Computed values

## EuFeC$_{2}$ [Amm2]
r²SCAN results
signed distance to the hull of all other phases (positive above): 31 meV atom⁻¹
density of states at the Fermi level: 0.32 per eV per atom

## ScInN$_{2}$ [R-3m], under biaxial strain of -2.4% in the (10-10) plane
GGA-PBE results
theoretical lowest direct band-gap energy E$_{dir}$: 2.730 eV

## zinc-blende HgSe [F-43m], temperature: 300, doping: 20
r²SCAN results
theoretical CBM − VBM energy difference with spin-orbit interaction (negative for overlap): -0.01 eV

## W2MoN3 [P-6m2]
PET-MAD-S 1.6 (machine-learned potential) results
elastic modulus C$_{44}$: 81.35 GPa
Hill-averaged Poisson ratio: 0.332
speed of sound (longitudinal, polycrystalline): 5.899 km/s
polycrystalline shear wave velocity: 2.956 km/s
Debye temperature from elastic wave velocities: 456.4 K

## MoTe$_{2}$, sheet, two monolayers stacked with a 180° twist, tellurium over hollow sites
optB86b-vdW results
electron affinity χ: 3.99 eV

## BaIn$_{2}$Te [Cmcm]
r²SCAN+rVV10 results
volume per atom: 36.1 Å^3/atom

## layered perovskite Sr$_{2}$TiO$_{4}$, under biaxial strain of -2% in the (001) plane
r²SCAN results
volume per atom: 13.3 Å^3/atom
experiment: unstrained Sr2TiO4 (I4/mmm): volume = 13.58 Å³/atom (diffraction)

## KSc$_{2}$InTe$_{4}$ [R-3m]
HSEsol results
volume per atom: 30.6 Å^3/atom

## Zr$_{3}$O$_{4}$S$_{2}$ [P-3m1]
r²SCAN results
volumetric mass density: 4.81 g/cm3
signed distance to the hull of all other phases (positive above): 64 meV atom⁻¹
cohesive energy: 6.86 eV atom⁻¹

## ZnMn$_{2}$O$_{3}$ [I-4m2]
r²SCAN results
maximum local magnetic moment: 3.87 Bohr magnetons
net magnetization: 0.00 T
energetic preference for ferromagnetism over the lowest-lying alternative ordering: -220.9 meV per magnetic atom

## RuAl [P-6m2], keeping the RuCu lattice
GGA-PBEsol results
mean nearest-neighbour distance: 2.607 Å
average nearest-neighbor distance at the 12-coordinate Al site: 2.614 Å

## TlLuS$_{2}$ [P6$_{3}$/mmc]
HSE results
theoretical E$_{gap}$: 1.72 eV